AM05 run on NaCl-type CdTe, -1.5% equibiaxial strain in (110) finished: computed bandgap energy = 0.00 eV; vs expt.: unstrained CdTe (F-43m): band gap 1.44 eV
GGA-PBEsol run on Pb3Se2Te (space group P2/m, monoclinic), (110)-oriented surface, 11.4 Å thick film finished: computed bandgap energy = 0.42 eV
r²SCAN run on Pt2Sb (space group Aea2, orthorhombic) finished: computed bandgap energy = 0.00 eV
r²SCAN run on CuNi2IO6 (space group R3) finished: computed bandgap energy = 0.00 eV
HSE run on AlTa3(PO4)6 (space group R3, rhombohedral) finished: computed bandgap energy = 5.36 eV
HSE run on Am3N2 (space group P-3m1, trigonal) finished: computed bandgap energy = 0.00 eV
SCAN run on Na2CN2 (space group C2/m) finished: computed bandgap energy = 3.34 eV
DFT-LDA run on Pb2SnSe3 (space group P21/m) finished: computed bandgap energy = 0.00 eV; vs expt.: Pb2SnSe3 (alloy, Fm-3m): band gap 0.1 eV (film, doped, 2 K, infrared Landau-level magneto-spectroscopy)
HSE run on CaLa2Te3 (space group P-3m1, trigonal) finished: computed bandgap energy = 0.00 eV
r²SCAN run on RhPt2Cu (space group Cmmm, orthorhombic) finished: computed bandgap energy = 0.00 eV
HSE run on CuTlSe2 (space group P-4m2, tetragonal), using the CuInSe2 cell parameters finished: computed bandgap energy = 0.00 eV
HSE run on Ba2GdCmO6 (space group Fm-3m, cubic) finished: computed bandgap energy = 0.00 eV
HSE run on NaCo2CrF8 (space group Cmmm, orthorhombic) finished: computed bandgap energy = 4.12 eV
r²SCAN run on Sc2FeZn3 (space group R-3m, rhombohedral) finished: computed bandgap energy = 0.00 eV
HSE run on TaSb3O8 (space group P-1, triclinic) finished: computed bandgap energy = 3.42 eV
HSE run on Ba4BiAsBr2 (space group P2/m, monoclinic) finished: computed bandgap energy = 1.26 eV
HSE run on TiZn6 (space group R-3m, rhombohedral), (0001)-oriented surface, 13.8 Å thick film finished: computed bandgap energy = 0.00 eV
PBEsol+SOC run on Pt3Al (space group Fm-3m, cubic) finished: computed bandgap energy = 0.00 eV
HSE run on KSrMnCl6 (space group C2/c) finished: computed bandgap energy = 1.81 eV
SCAN run on W2Ru5Al (space group Amm2) finished: computed bandgap energy = 0.00 eV
GW (G0W0@HSE06) run on CuCdAlS3 (space group Cm, monoclinic) finished: computed bandgap energy = 1.91 eV
HSE run on Ba4CaCu2O6(CO3) (space group Amm2, orthorhombic) finished: computed bandgap energy = 2.11 eV
RS-DDH run on Cs4RbAuO2S (space group P4/mmm, tetragonal) finished: computed bandgap energy = 3.30 eV
r²SCAN+U run on Na4FeOsW2O12 (space group P-1) finished: computed bandgap energy = 1.07 eV